Simulation summary

formula & symmetry & case & theory & remark & result & observed \\
\hline
Ti-Ta-Mo compound Ti$_3$TaMo$_8$ & Immm, No. 71 & Pb replacing Mo (Pb$_{Mo}$) (next to 9 Mo, 2 Ta and 3 Ti), sublattice concentration 1/24 & r2SCAN+rVV10 & - & substitution energy 1.99 eV & - \\
Ca-Pt-Ga-Al compound CaPtGaAl$_2$ & I4mm, No. 107 & - & DFT-r2SCAN & - & mean Bader charge (Ca) 1.42 e; mean Bader charge (Pt) -3.03 e; mean Bader charge (Ga) -1.49 e; mean Bader charge (Al) 1.55 e & - \\
RbKNaTiOF$_5$ & Imm2, No. 44 & - & DFT-r2SCAN & - & highest zone-centre vibration of the computed cell 882.0 cm⁻¹ & - \\
manganese cobalt germanide (MnCo$_5$Ge$_2$) & I4/mmm, No. 139 & - & DFT-r2SCAN & - & bulk modulus 169 GPa & - \\
uranium chromium phosphide (UCrP) & P2$_1$/m, No. 11 & - & DFT-r2SCAN & - & resistivity times mean free path along worst axis 58.8 ×10⁻¹⁶ Ω m² & - \\
Cd$_5$(AsO$_4$)$_3$Cl & P6$_3$/m, No. 176 & - & DFT-HSE06 & - & computed least direct gap 2.92 eV; computed band gap with spin-orbit coupling 2.92 eV & - \\
OsSiS & Pmn21 & - & DFT-HSE06 & - & computed band gap 1.43 eV & - \\
copper(I) phosphate & P$\bar{3}$m1, No. 164 & - & r2SCAN+D3(BJ) & doubtful & hole mass (harmonic mean over directions) 2.544 m_e & - \\
Hf-Pt-Cu compound HfPt$_6$Cu & P4/mmm, No. 123 & neutral interstitial H atom (H$_{i}$), 32-atom supercell, elemental reference states & DFT-HSE06 & doubtful: it includes the strain energy of another functional's geometry & formation energy 0.04 eV & - \\
TmCr2Si2 & I4/mmm & - & DFT-r2SCAN & - & mean Bader basin volume (Tm) 15.3 Å³; mean Bader basin volume (Cr) 13.2 Å³; mean Bader basin volume (Si) 20.4 Å³ & - \\
GaK$_2$RbI$_4$ & P2/m & - & r2SCAN+rVV10 & - & mean Bader basin volume (Rb) 28.9 Å³; mean Bader basin volume (K) 23.0 Å³; mean Bader basin volume (Ga) 27.6 Å³; mean Bader basin volume (I) 59.1 Å³ & - \\
wurtz-stannite Cu$_2$HgSiS$_4$ & - & - & DFT-r2SCAN & - & strongest Raman line 276 cm-1; strongest Raman line percent of area 31; strongest Raman line efficiency 5300 ×10⁻⁹ per cm per sr; total Raman efficiency 17000 ×10⁻⁹ per cm per sr; mean electronic permittivity 8.07 & - \\
SmBi2O4Br & P4/mmm & - & DFT-r2SCAN & - & rms displacement at 298 K (Sm, c) 0.090 Å; rms displacement at 298 K (Sm, perpendicular to c) 0.069 Å; rms displacement at 298 K (Bi, c) 0.079 Å; rms displacement at 298 K (Bi, perpendicular to c) 0.076 Å; rms displacement at 298 K (O, c) 0.096 Å; rms displacement at 298 K (O, perpendicular to c) 0.080 Å & - \\
magnesium beryllium selenide (MgBeSe$_2$) & Cm, No. 8 & electron transport & HSE06 + SOC & - & Seebeck coefficient at 600 K (doping 1e+18 per cm³) -583 μV/K; Seebeck coefficient at 600 K (doping 1e+19 per cm³) -385 μV/K; Seebeck coefficient at 600 K (doping 1e+20 per cm³) -197 μV/K; Seebeck coefficient at 600 K (doping 1e+21 per cm³) -60 μV/K & - \\
bismuth gold oxide (BiAuO$_3$) & Pnma, No. 62 & vacancy on the O sublattice (V$_{O}$), Wyckoff position 8d at (0.12, 0.55, 0.69), chemical potentials set by the host's decomposition phases & r2SCAN+rVV10 with HSE06 band edges & further charges may be stable & formation energy with Fermi level in mid gap 1.58 eV & - \\
hafnium silver mercury nitride (Hf$_4$AgHg$_2$N$_2$) & P2/m, No. 10 & (001)-oriented surface & DFT-r2SCAN & - & surface energy 1.02 J/m2 & - \\
TiZrSSe$_3$ & P3m1, No. 156 & using the TiMoSSe$_3$ cell parameters & DFT (LDA) & - & computed band gap 0.00 eV & - \\
titanium tin oxide (TiSnO$_4$) & Cmmm, No. 65 & - & DFT-r2SCAN & - & shear modulus 109 GPa; Young's modulus 280 GPa & - \\
magnesium zinc telluride (Mg$_3$Zn$_2$Te$_5$) & I$\bar{4}$m2, No. 119 & +0.75% strain applied along the [001] axis & r2SCAN+D3(BJ) & - & mean electronic relative permittivity 5.973; long-wavelength refractive index (mean over directions) 2.444; birefringence (extraordinary less ordinary index) -0.031 & - \\
rhombohedral yttrium oxyfluoride & - & antisite O on the F sublattice (O$_{F}$) & r2SCAN with HSE06 band edges & - & unpaired electrons (charge +2) 1; unpaired electrons (charge +1) 0.00; unpaired electrons (charge -1) 0.00 & - \\
TiSiC2 & R3m & +1% uniaxial strain along [0001] & rSCAN & - & energy relative to the unstrained cell 1.215 meV/atom; uniaxial stress, positive in tension 3.416 GPa & - \\
sodium silver hafnium telluride (NaAg$_3$HfTe$_4$) & P$\bar{4}$3m, No. 215 & +1.6% strain applied along the [001] axis & AK13 & - & hole mass (harmonic mean over directions) 0.754 m_e & - \\
copper indium gallium selenide (CuInGa$_4$Se$_8$) & P$\bar{4}$2m, No. 111 & - & DFT-PBEsol & - & shear modulus (Hill average) 23.21 GPa; Young's modulus (Hill average) 58.92 GPa; elastic constant C11 64.88 GPa; elastic constant C12 41.94 GPa; elastic constant C13 28.55 GPa & - \\
double perovskite calcium orthotellurate & - & - & derived from HSE06, and from the study of self-trapping (r2SCAN, with the carrier's self-interaction removed) & - & computed band gap less the depth of the self-trapped hole's level 3.47 eV & - \\
lanthanum niobium selenide (LaNbSe$_4$) & I4$_1$/a, No. 88 & - & DFT-HSE06 & - & computed smallest direct gap 1.496 eV & - \\
CaMnNiGe2 & I-4m2 & - & DFT-r2SCAN & - & electrons per atom (filled shells, Ge 4p) 3.5; band centre from the Fermi level (filled shells, Ge 4p) -3.06 eV & - \\
CsMoHP$_2$O$_9$ & P2$_1$/c, No. 14 & - & r2SCAN shifted to the HSE06 gap & - & refractive index at 589 nm (at 22° from a) 1.65; refractive index at 589 nm (at 32° from c) 1.71; refractive index at 589 nm (along b) 1.76 & - \\
monoclinic zirconia & - & In replacing Zr (In$_{Zr}$) & DFT-HSE06 & the host may rearrange around In_Zr(+1) & net spin moment (charge +1) 2 μB & - \\
calcium gold magnesium silicide (CaAuMgSi$_2$) & I$\bar{4}$m2, No. 119 & - & DFT (LDA) & - & lowest optical phonon at the zone centre (negative if imaginary) 107.9 cm⁻¹ & - \\
Ca-La-Zn-In compound CaLaZn$_3$In & P3m1, No. 156 & using the BaLaZn$_3$In cell parameters & DFT-PBEsol & - & lowest optical phonon at the zone centre (negative if imaginary) 54.89 cm⁻¹ & - \\
calcium lutetium oxide (CaLu$_2$O$_4$) & Pnma, No. 62 & interstitial Br atom (Br$_{i}$) & DFT-r2SCAN & - & change of the cell's net moment with one Br atom added 1 μB & - \\
enargite-type copper thiophosphate & - & - & DFT (LDA) & - & lattice constant a 7.087 Å; lattice constant b 6.176 Å; lattice constant c 5.932 Å & a = 7.289, b = 6.334, c = 6.083 Å (single crystal, 296 K, single-crystal XRD, on the paper's own axes) \\